Task: estimate the PET-OMAD-S (machine-learned potential) result for AuCu3-type In₃Y [Pm3̄m].
Answer: average volume per atom 23.8 Å³/atom
In the lab, In3Y (Pm-3m) shows a volume of 24.33 Å³/atom (diffraction).

Task: estimate the r2SCAN+rVV10 result for monoclinic ScC₂O₃ [C2/m].
Answer: average volume per atom 11.7 Å³/atom

Q: What does DFT-r2SCAN give for Na3ZnNi4O8 [P2/m]?
A: The average volume per atom is 9.6 Å³/atom.

Task: estimate the DFT-r2SCAN result for monoclinic Zr₃CuPS₄ [P2/m].
Answer: average volume per atom 19.9 Å³/atom

Task: estimate the DFT-PBE result for α-Zr (pressure: 1.5 GPa).
Answer: average volume per atom 23.0 Å³/atom
Measurements on Zr (P63/mmc) at ambient pressure find a volume of 23.28 Å³/atom (diffraction).

Q: What does DFT-PBEsol give for cubic Al₄RhIr₃ [Im3̄m]?
A: The average volume per atom is 13.3 Å³/atom.

Q: What does AM05 give for 3R-InAgO₂?
A: The average volume per atom is 15.0 Å³/atom.
Experimentally, it has a volume of 14.63 Å³/atom (diffraction).

Q: What does DFT-PBE give for GaAs?
A: The average volume per atom is 23.7 Å³/atom.
In experiments on it, the volume is 22.59 Å³/atom (diffraction).

Task: estimate the DFT-PBE result for hexagonal MnWB [P6̄2m].
Answer: average volume per atom 10.6 Å³/atom

Task: estimate the DFT-PBEsol result for hexagonal Li₃P (remark: doubtful).
Answer: average volume per atom 14.6 Å³/atom
As measured, Li3P (P63/mmc) has a volume of 14.63 Å³/atom (167 K, diffraction).

Task: estimate the r2SCAN+rVV10 result for orthorhombic LiNH₃Cl [Cmc2₁].
Answer: average volume per atom 11.6 Å³/atom

Task: estimate the DFT (LDA) result for InBSb2 [P-4m2].
Answer: average volume per atom 24.4 Å³/atom